First-principles data

Formula & Space group & expt. & Functional & Result \\
\hline
Fm-3m Pt(100) on C2/m In2Si2O7(110) & - & - & r2SCAN+rVV10 & shortest distance across 2.10 Å; interface dipole 0.449 eV \\
MnAsO4 & Cc, No. 9 & MnAsO4 (P21/c): volume = 11.89 Å³/atom (293 K, diffraction) & r2SCAN+U & volume 11.2 Å³ per atom \\